Computed values

Hg3Zn2Te5 [I-4m2] by DFT (LDA) → lowest optical phonon frequency at Γ (imaginary shown as negative) 20.55 cm⁻¹
Ca2Ni7ZnAs3 [#119] by DFT (r2SCAN) → average QTAIM atomic volume of Ca 12.7 Å3, average QTAIM atomic volume of Ni 13.6 Å3, average QTAIM atomic volume of Zn 11.5 Å3, average QTAIM atomic volume of As 20.2 Å3
Y2MgSe4 [Pnma] by r²SCAN+rVV10 → CBM effective mass 0.66 m_0
Pb2SrS3 [#71] by DFT (r2SCAN) (remark: without LO-TO splitting) → maximum zone-center phonon frequency (no LO-TO splitting) 217 cm⁻¹
AgP3Se6 [#5] by HSE06 + SOC → conductivity-to-relaxation-time ratio (undoped, most conductive direction, 900 K) 0.0014 ×10¹⁸ per Ω m s, electrical conductivity divided by relaxation time (undoped, second-best conducting axis, 900 K) 0.0011 ×10¹⁸ per Ω m s, undoped σ/τ along the least conducting axis at 900 K 0.00070 ×10¹⁸ per Ω m s
Hg2Br3F [#12] by r²SCAN+rVV10 → dE_g/dP -317 meV/GPa, calculated band-gap deformation potential dE_g/d ln V 2.46 eV, calculated volume deformation potential of the minimum direct band gap 1.65 eV, bulk modulus B 7.8 GPa
Ca2Mg4SSe5 [P-1] by DFT (PBEsol) (remark: doubtful) → CBM effective mass 0.18 m_0
MgSi [#62] by DFT (r2SCAN) → perceptual lightness L* 79, CIELAB a* -1, CIE b* -3, CIE 1976 a,b chroma 4
C11H10N2O6 [P-1] by r²SCAN+rVV10 → number of 2p electrons per carbon atom in filled states 2.6, C 2p-band center vs. VBM (occupied states) -5.27 eV, number of 1s electrons per hydrogen atom in filled states 0.7, H 1s-band center vs. VBM (occupied states) -5.40 eV, number of 2p electrons per oxygen atom in filled states 4.4, O 2p-band center vs. VBM (occupied states) -3.62 eV
UPdSn [#191] by DFT (r2SCAN) (remark: without LO-TO splitting) → maximum zone-center phonon frequency (no LO-TO splitting) 245 cm⁻¹
Sr2NiTeO6 [#87] by r²SCAN+U → magnitude of C_Q(Ni) 5.50 MHz, highest ν_NQR(Ni) 2.75 MHz, EFG tensor eigenvalue V_zz for Te 1.06 ×10²¹ V/m², asymmetry parameter η of the Te EFG tensor 0.00
LaCuSe2 [#14] by DFT (r2SCAN) → volume per atom 23 Å³/atom; vs experiment: volume 23.06 Å³/atom (diffraction)
K3BaNb2Mo2O12 [#43], (111)-oriented surface by DFT (PBEsol) → surface energy per unit area 1.1 J m⁻²
KGeBrF2 [P21/m] by r²SCAN+rVV10 → magnitude of C_Q(Ge) 82.3 MHz, highest ν_NQR(Ge) 13.6 MHz, EFG tensor eigenvalue V_zz for Br 22.4 ×10²¹ V/m², asymmetry parameter η of the Br EFG tensor 0.05, magnitude of C_Q(Br) 167 MHz, highest ν_NQR(Br) 83.5 MHz
β-WSi2, Al(W), 1-in-9 replacement by DFT (PBEsol) → substitution energy 2.9 eV
L12 ZrRh3 [Pm-3m], +3.6% biaxial strain in the (111) plane by DFT (r2SCAN) → N(E) within ~0.2 eV of E_F 0.886 states/eV per atom, Fermi velocity averaged over the Fermi surface 4.355 10⁵ m/s, strain energy 52.28 meV atom⁻¹, ⟨σ_∥⟩ (tension positive) 13.97 GPa
RbAuC2 [#123], (110)-oriented surface, film 9.5 angstroms in thickness by mBEEF → surface electron affinity 2.6 eV
Ca3Mg7Cu4 [#12] by DFT (r2SCAN) → resistivity–mean free path product along the worst axis 21.5 ×10⁻¹⁶ Ω m²
Sr3Ru4Sn4 [#217] by DFT (PBEsol) → bulk modulus 92 GPa
Ca2Ir2Si2B [#12] by DFT (r2SCAN) → shortest Ir–B distance 1.93 Å, shortest Ir–Si distance 2.39 Å, shortest Ca–B distance 2.72 Å
melt-quenched amorphous InSiAsSe (atomic ratio In:Si:As:Se = 14:19:7:60) by r²SCAN with HSE06's shift (remark: a learned potential made the glass) → n(1550 nm) 2.415
Y2InSn3 [Amm2] by optB86b-vdW → calculated electronic band gap 0.0 eV
amorphous Al2O3, N on O's site, mean over sites by DFT (r2SCAN) (remark: the same calculation in HSE06 failed its lab check; a learned potential made the glass) → donor level (0/+) above E_v 0.61 eV, acceptor level (-/0) above E_v 1.58 eV
Hf2TiGe2 [#127], v(Hf) (q = 0), 30-atom host supercell, chemical potentials taken from the elemental phases by vdW-DF3-opt1 (remark: doubtful: it includes the strain energy of another functional's geometry) → energy of formation 3.2 eV
Ni2Pd3Pt2 [#12] by DFT (r2SCAN) → DOS(E_F) (with SOC) 0.86 per eV per atom
Cr(110) on an YF3(010) substrate by r²SCAN+rVV10 → interfacial spacing d 1.84 Å
kyawthuite (BiSbO4) [#15], (11-1)-oriented surface, O-terminated, with Bi and O beneath by DFT (r2SCAN) → outward displacement of the outermost O atoms relative to the slab centre -0.06 Å
SrCa2Bi2 [#164] by DFT (PBEsol) → heat of formation -0.9 eV atom⁻¹
Sc2CoNi3 [#166] by r²SCAN + SOC → orbital moment μ_L of Co for spins parallel to the c axis 0.082 μB, orbital moment μ_L of Ni for spins parallel to the c axis 0.014 μB, Sc orbital magnetic moment (spin quantization axis along a) -0.004 μB, Co orbital magnetic moment (spin quantization axis along a) 0.075 μB, Ni orbital magnetic moment (spin quantization axis along a) 0.017 μB
Na2Cu2ZrS4 [C2/m] by DFT (r2SCAN) → calculated E_g^dir 0.11 eV
Mn0.25Cd0.75Se [#216], chemically disordered alloy by r²SCAN+rVV10 → calculated density 5.35 g/cm^3
wurtzite AlSb by r²SCAN+rVV10 → highest lattice vibrational frequency 338 cm⁻¹, zone-center wavenumber ν_LO of the highest longitudinal mode 337 cm⁻¹, average phonon wavenumber 199 cm⁻¹, Debye temperature from the mean lattice vibrational frequency 382 K, largest phonon band gap 138 cm⁻¹, zero-point energy correction 37.1 meV atom⁻¹; vs experiment: AlSb (F-43m): zone-centre LO phonon 340 cm⁻¹ (300 K), Debye temperature 292 K